Benchmark for rutile GeO2

### C13
| source | value | notes |
|---|---|---|
| rev-vdW-DF2 | 144.6 GPa | calculated |
| revPBE | 144 GPa | calculated |
| DFT-PBEsol | 166.9 GPa | calculated |
| DFT-PBE | 150.1 GPa | calculated |
| r2SCAN+D4 | 182 GPa | calculated |
| DFT-HSE06 | 182.2 GPa | calculated |
| RPBE | 141 GPa | calculated |
| HSE06+D3 | 189 GPa | calculated |
| optB86b-vdW | 160 GPa | calculated |
| BEEF-vdW | 145 GPa | calculated |
| DFT-r2SCAN | 178 GPa | calculated |
| PBE0 | 185 GPa | calculated |
| DFT (LDA) | 180 GPa | calculated |
| rVV10 | 144 GPa | calculated |
| measured | 187.4 GPa | single crystal, ultrasonics |

### Poisson's ratio
| source | value | notes |
|---|---|---|
| MACE-MPA-0+D3(BJ) (machine-learned potential) | 0.242 | calculated |
| BEEF-vdW | 0.242 | calculated |
| r2SCAN+rVV10 | 0.258 | calculated |
| DFT-r2SCAN | 0.253 | calculated |
| PBE0 | 0.253 | calculated |
| DFT-HSE06 | 0.253 | calculated |
| DFT-PBE | 0.248 | calculated |
| DFT-PBEsol | 0.258 | calculated |
| vdW-DF3-opt2 | 0.258 | calculated |
| MS2 | 0.249 | calculated |
| DFT (LDA) | 0.264 | calculated |
| SCAN | 0.249 | calculated |
| rVV10 | 0.258 | calculated |
| BLYP | 0.235 | calculated |
| measured | 0.256 | rutile, 293 K, Hill average of single-crystal elastic constants, ultrasonic pulse |
| measured | 0.26 | tetragonal |

### Formation energy
| source | value | notes |
|---|---|---|
| PBE+D3 | -1.687 eV/atom | calculated |
| vdW-DF3-opt2 | -1.802 eV/atom | calculated |
| B3LYP | -1.644 eV/atom | calculated |
| DFT-PBE | -1.587 eV/atom | calculated |
| DFT-PBEsol | -1.761 eV/atom | calculated |
| vdW-DF2 | -1.611 eV/atom | calculated |
| PBE0 | -1.7 eV/atom | calculated |
| r2SCAN+rVV10 | -1.903 eV/atom | calculated |
| SevenNet-0 (machine-learned potential) | -1.659 eV/atom | calculated |
| rev-vdW-DF2 | -1.761 eV/atom | calculated |
| DFT-r2SCAN | -1.818 eV/atom | calculated |
| HSE06+D3 | -1.797 eV/atom | calculated |
| DFT-HSE06 | -1.695 eV/atom | calculated |
| DFT (LDA) | -2.024 eV/atom | calculated |
| measured | -580.1 kJ/mol, or -2.004 eV/atom | formation enthalpy, 298.15 K |
| measured | -580 kJ/mol, or -2 eV/atom | formation enthalpy, α, tetragonal |

### Thermal expansion at 300 K
| source | value | notes |
|---|---|---|
| first-order quasi-harmonic phonons in HSE06 (with r2SCAN's k-mesh correction) | 5.2 10⁻⁶/K | calculated |
| r2SCAN, quasi-harmonic to first order | 5.3 10⁻⁶/K | calculated |
| fully quasi-harmonic phonons in HSE06 (with r2SCAN's k-mesh correction) | 5.3 10⁻⁶/K | calculated |
| PET-OMAD-S (machine-learned potential) | 5.375 10⁻⁶/K | calculated |
| DFT-PBEsol | 5.588 10⁻⁶/K | calculated |
| DFT-r2SCAN | 5.4 10⁻⁶/K | calculated |
| measured | 4.51 10⁻⁶/K | tetragonal, 300 K, directional average |

### Density
| source | value | notes |
|---|---|---|
| r2SCAN+rVV10 | 6.26 g/cm³ | calculated |
| SCAN | 6.2 g/cm³ | calculated |
| DFT (LDA) | 6.296 g/cm³ | calculated |
| DFT-PBEsol | 6.144 g/cm³ | calculated |
| DFT-PBE | 5.938 g/cm³ | calculated |
| r2SCAN0 | 6.4 g/cm³ | calculated |
| r2SCAN+U | 6.22 g/cm³ | calculated |
| r2SCANh | 6.3 g/cm³ | calculated |
| PBE0 | 6.25 g/cm³ | calculated |
| DFT-r2SCAN | 6.22 g/cm³ | calculated |
| DFT-HSE06 | 6.25 g/cm³ | calculated |
| B3LYP | 6.08 g/cm³ | calculated |
| measured | 6.239 g/cm³ | α, tetragonal, 293 K |

### C33
| source | value | notes |
|---|---|---|
| HSEsol | 627 GPa | calculated |
| PBE+D3(BJ) | 508.7 GPa | calculated |
| r2SCAN0 | 654 GPa | calculated |
| DFT-PBEsol | 534.1 GPa | calculated |
| vdW-DF2 | 430 GPa | calculated |
| DFT (LDA) | 569 GPa | calculated |
| DFT-r2SCAN | 580.2 GPa | calculated |
| PET-OMAD-S (machine-learned potential) | 528.9 GPa | calculated |
| DFT-HSE06 | 599.6 GPa | calculated |
| rVV10 | 469 GPa | calculated |
| MS2 | 591 GPa | calculated |
| PBE0 | 604 GPa | calculated |
| SevenNet-0 (machine-learned potential) | 443.4 GPa | calculated |
| PET-OMAD-S+D3(BJ) (machine-learned potential) | 540.3 GPa | calculated |
| measured | 599.4 GPa | rutile structure, 298 K |

### Grüneisen parameter at 300 K
| source | value | notes |
|---|---|---|
| first-order quasi-harmonic phonons in HSE06 (with r2SCAN's k-mesh correction) | 1.21 | calculated |
| r2SCAN, quasi-harmonic to first order | 1.24 | calculated |
| PET-OMAD-S (machine-learned potential) | 1.163 | calculated |
| DFT-r2SCAN | 1.25 | calculated |
| DFT-PBEsol | 1.217 | calculated |
| measured | 1.166 | rutile, 293 K, thermal, from Hill average bulk modulus, ultrasonic pulse |

### Volume
| source | value | notes |
|---|---|---|
| DFT-r2SCAN | 9.341 Å³/atom | calculated |
| vdW-DF2 | 10.32 Å³/atom | calculated |
| B3LYP | 9.53 Å³/atom | calculated |
| vdW-DF-cx | 9.44 Å³/atom | calculated |
| CHGNet 0.3.0 (machine-learned potential) | 9.74 Å³/atom | calculated |
| PET-OMAD-S+D3(BJ) (machine-learned potential) | 9.299 Å³/atom | calculated |
| PET-MAD-S 1.6+D3(BJ) (machine-learned potential) | 9.244 Å³/atom | calculated |
| MS2 | 9.26 Å³/atom | calculated |
| DFT-PBEsol | 9.426 Å³/atom | calculated |
| PBE+U | 9.741 Å³/atom | calculated |
| optB88-vdW | 9.785 Å³/atom | calculated |
| PBE0 | 9.27 Å³/atom | calculated |
| DFT-HSE06 | 9.27 Å³/atom | calculated |
| SOGGA11 | 9.528 Å³/atom | calculated |
| measured | 9.22 Å³/atom | diffraction |
| measured | 9.26 Å³/atom | diffraction |
| measured | 9.21 Å³/atom | diffraction |

### Entropy at 300 K
| source | value | notes |
|---|---|---|
| PET-OMAD-S (machine-learned potential) | 42.69 J/(K mol GeO2) | calculated |
| DFT-PBEsol | 42.33 J/(K mol GeO2) | calculated |
| measured | 39.71 J/(mol K) | standard entropy, tetragonal, 298 K |
| measured | 9.5 cal/(mol K) | standard entropy, tetragonal, 298 K |

### Transverse speed of sound
| source | value | notes |
|---|---|---|
| PET-OMAD-S+D3(BJ) (machine-learned potential) | 4.428 km/s | calculated |
| DFT-PBE | 4.538 km/s | calculated |
| DFT (LDA) | 4.71 km/s | calculated |
| AM05 | 4.312 km/s | calculated |
| PBEsol+D3(BJ) | 3.287 km/s | calculated |
| PBE+D3(BJ) | 4.571 km/s | calculated |
| MACE-MPA-0+D3(BJ) (machine-learned potential) | 4.707 km/s | calculated |
| rigid-ion Morse (force field) | 5.164 km/s | calculated |
| DFT-r2SCAN | 4.946 km/s | calculated |
| r2SCAN, from the elastic constants | 4.89 km/s | calculated |
| DFT-PBEsol | 4.646 km/s | calculated |
| MACE-MPA-0 (machine-learned potential) | 4.666 km/s | calculated |
| RPBE | 4.561 km/s | calculated |
| DFT-HSE06 | 4.925 km/s | calculated |
| measured | 4.9 km/s | rutile, 298 K |
| measured | 4.902 km/s | rutile, 293 K, Hill average of single-crystal elastic constants, ultrasonic pulse |